Computed values

compound	symmetry	functional	remark	volume [Å³ per atom]	observed
TiCu2Al	P4/mmm	EAM (force field)	doubtful: it relaxed to a cell whose proportions differ from the given one's by over 8%	14.7	TiCu2Al (Fm-3m): volume 13.66 Å³/atom (diffraction)